{"compound": "MgO", "space_group": "Fm-3m", "method": "r²SCAN+rVV10", "calculated bandgap [eV]": 5.75, "measured": "band gap 7.8 eV (direct)"}
{"compound": "KGe3As3", "space_group": "Pnma", "method": "r²SCAN+rVV10", "calculated bandgap [eV]": 0.90}
{"compound": "Cs6O(NO3)(N3)3", "space_group": "R-3c", "method": "HSE06", "calculated bandgap [eV]": 2.54}
{"compound": "SnNb2O6", "space_group": "C2/c", "system": "+3% biaxial strain in the (001) plane", "method": "HSE06", "calculated bandgap [eV]": 2.63, "measured": "unstrained SnNb2O6 (C2/c): band gap 2.3 eV"}
{"compound": "Sr2Ca(AsO4)2", "space_group": "R-3m", "method": "HSE06", "calculated bandgap [eV]": 6.15}
{"compound": "SrLaInO4", "space_group": "I4mm", "method": "DSH", "calculated bandgap [eV]": 5.50}
{"compound": "FeNi2S4", "space_group": "C2/m", "method": "WC", "calculated bandgap [eV]": 0.00}
{"compound": "Sr2TeSeV4O16", "space_group": "C2/m", "system": "at 4.5 GPa", "method": "HSE06", "calculated bandgap [eV]": 2.15}